Ir₂LaSi (space group Cmcm, orthorhombic) was studied in r²SCAN, where its absorption of a small sphere in water (400 to 700 nm) equals 12 μm²/μm³ and its absorption of a small sphere in water (700 to 1350 nm) equals 3.7 μm²/μm³. Within r2SCAN with HSE06 band edges, the Ta(La) defect in monoclinic lanthanum orthotantalate (remark: further charges may be stable) is found to have an emission width at 300 K (hole capture at charge +1) of 0.63 eV. Within r²SCAN, Ru₅Ti₂B₄ (space group Pbam, orthorhombic) is found to have a unscreened plasma energy of free electrons of 2.46 eV, a least unscreened plasma energy over polarisations of 1.72 eV, a sunlight absorbed by an opaque piece of 48 %, a daylight through a 10 nm film of 16 %, a width of hyperbolic range of 0.16 eV and a mean interband ε2 from 800 to 2500 nm of 22. Within PET-MAD-S 1.6 (machine-learned potential), Ga6P3AsSb2 (space group P3m1) is found to have a volume of 23.4 Å³/atom. hausmannite (manganomanganic oxide) was studied in r2SCAN+U, where its magnetisation equals 0.00 T and its lead of parallel spins over the best other order equals -44 meV per magnetic atom. Experiment gives Mn3O4 (I41/amd) a saturation magnetisation of 0.274 T (body-centred tetragonal, 0 K). goethite (FeO(OH)) (space group Pnma) was studied in r2SCAN+U, where its elastic constant (C11) equals 242 GPa, its elastic constant (C12) equals 83.3 GPa, its elastic constant (C13) equals 78.2 GPa, its elastic constant (C22) equals 275 GPa, its elastic constant (C23) equals 59.0 GPa and its elastic constant (C33) equals 169 GPa. Cr₃Mg₂Cu₂Li₃O₁₀ (space group C2/m, monoclinic) was studied in r2SCAN+U, where its formation energy equals -2.17 eV/atom. Sc2RuGe (space group P4/mmm) was studied in r²SCAN, where its field gradient Vzz (Sc) equals -0.34 ×10²¹ V/m², its field gradient's asymmetry (Sc) equals 0.00, its quadrupole coupling size (Sc) equals 1.80 MHz, its highest NQR line (Sc) equals 0.385 MHz, its field gradient Vzz (Ru) equals 6.33 ×10²¹ V/m² and its field gradient's asymmetry (Ru) equals 0.00. Within r²SCAN, V2IrC (space group R-3m) is found to have a plasma frequency of 5.28 eV, a rms Fermi velocity of 3.95 ×10⁵ m/s, a resistivity times mean free path of 7.92 ×10⁻¹⁶ Ω m², a lowest plasma frequency of 3.01 eV, a highest plasma frequency of 6.10 eV and a resistivity times mean free path along best axis of 6.16 ×10⁻¹⁶ Ω m². SrGeSO₆ (space group P312, trigonal) was studied in PBEsol+D3(BJ), where its volume equals 11.6 Å³/atom. Within GGA-PBEsol, Zn₃MgGe₂O₈ (space group R-3m, rhombohedral) is found to have a mean electronic relative permittivity of 4.356, a long-wavelength refractive index (mean over directions) of 2.087 and a birefringence (extraordinary less ordinary index) of 0.028. Within r2SCAN+rVV10, IrNiTe₄ (space group P2/m, monoclinic) is found to have an absorption of a small sphere in water (400 to 700 nm) of 18 μm²/μm³ and an absorption of a small sphere in water (700 to 1350 nm) of 4.7 μm²/μm³. Within r²SCAN, Rh₁₂Ti₃Sc (space group P4/mmm, tetragonal) is found to have a unscreened plasma energy of free electrons of 5.44 eV, a least unscreened plasma energy over polarisations of 5.17 eV, a lowest plasmon of 9.76 eV, a plasmonic quality −ε1/ε2 at 633 nm of 0.18, a sunlight absorbed by an opaque piece of 32 % and a daylight through a 10 nm film of 12 %. Within r²SCAN, ZrPdF₆ (space group P-31c, trigonal) is found to have a shear modulus of 20.8 GPa, a Young's modulus of 51.4 GPa, a Poisson ratio of 0.24, a density of 4.45 g/cm³, a hydrostatic bulk modulus of 30.4 GPa and a universal anisotropy index of 1.9. Within DFT-LDA, CdCs₂Ge₃Se₈ (space group P2₁2₁2₁, orthorhombic) is found to have a theoretical band gap of 1.21 eV. When it is measured, the band gap is 2.49 eV (orthorhombic). Within r²SCAN, Pd₂La₂AsPO₂ (space group P4mm, tetragonal) (T = 600 K) is found to have a cubic forces at classical thermal displacements percent of harmonic of 29, a four phonon percent of heat carrying phonons scattering of 25 and a tunnelling percent of conductivity of 12. PbRu₂Ce₂ (space group Cmmm, orthorhombic) was studied in r²SCAN, where its interband ε2 (3 eV) equals 23 and its interband ε2 (5 eV) equals 10. Within r²SCAN, Cr₄As₃ (space group Cm, monoclinic) is found to have a volume of 16.3 Å³/atom. In experiments on it, the volume is 15.15 Å³/atom (diffraction). CuSbF₅ (space group C2/c, monoclinic) was studied in r2SCAN+U+rVV10, where its magnetic moment equals 0.00 μB/atom. Sr5Zr3F22 (space group P21212) was studied in r²SCAN, where its energy above hull equals 0.0 meV/atom, its cohesive energy equals 5.70 eV/atom and its density equals 4.63 g/cm³. In₃PtNa₄O₈ (space group C2/m, monoclinic) was studied in r²SCAN, where its energy above hull equals 65 meV/atom, its cohesive energy equals 4.13 eV/atom, its density equals 6.43 g/cm³ and its formation energy with spin-orbit coupling equals -1.638 eV/atom. Within r²SCAN, Pt₂Rh₂La₃Ge₄ (space group Immm, orthorhombic) is found to have an electrons per atom (filled shells, Pt 5d) of 8.9, a band centre from the Fermi level (filled shells, Pt 5d) of -3.58 eV, an electrons per atom (filled shells, Ge 4s) of 1.3, a band centre from the Fermi level (filled shells, Ge 4s) of -9.10 eV, an electrons per atom (filled shells, Ge 4p) of 2.8 and a band centre from the Fermi level (filled shells, Ge 4p) of -3.18 eV. Pt₂Fe (space group Cmcm, orthorhombic) was studied in r²SCAN, where its states at the Fermi level equals 0.53 per eV per atom. Within r²SCAN, AlTa₃P₆O₂₄ (space group R3, rhombohedral) is found to have a mean Bader basin volume (Al) of 3.2 Å³, a mean Bader basin volume (Ta) of 8.8 Å³, a mean Bader basin volume (P) of 2.7 Å³ and a mean Bader basin volume (O) of 16.2 Å³. Within r²SCAN, LiTiCoSi (space group F-43m) is found to have a bulk modulus of 163 GPa. Within r2SCAN+U, Mn3O4F2 (space group P-1) is found to have a bulk modulus of 188 GPa. Within r2SCAN+U, UCaLiF₈ (space group I-4, tetragonal) (T = 300 K) is found to have a frequency below which heat is carried (50%) of 28 cm-1 and a frequency below which heat is carried (90%) of 135 cm-1. Within r2SCAN+U, PbNiSe₂O₆ (space group Cmc2₁, orthorhombic) is found to have a shear modulus of 27.5 GPa, a Young's modulus of 72.7 GPa, a Poisson ratio of 0.32, a density of 5.94 g/cm³, a hydrostatic bulk modulus of 64.0 GPa and a universal anisotropy index of 1.3. Measurements on PbNiSe2O6 (β, orthorhombic) find a density of 5.996 g/cm³ (single crystal, calculated from X-ray cell). PdRhY₂ (space group Fm-3m, cubic) was studied in LDA+SOC, where its density of states within about 0.2 eV of the Fermi level equals 0.537 states/eV per atom and its mean Fermi velocity equals 6.270 10⁵ m/s. Al₄Pt₃TiY₂ (space group P-4m2, tetragonal) was studied in r²SCAN, where its density equals 8.18 g/cm³. tetragonal AlInAs₂(112) [zincblende (110)]/sillenite Bi₁₂GeO₂₀(110) was studied in r2SCAN+rVV10, where its work of separation equals 0.76 J/m², its shortest distance across equals 1.76 Å and its interface dipole equals 1.29 eV. Ca₃AsP₂ (space group P-62m, hexagonal) was studied in HSE06+D3, where its theoretical band gap equals 0.90 eV.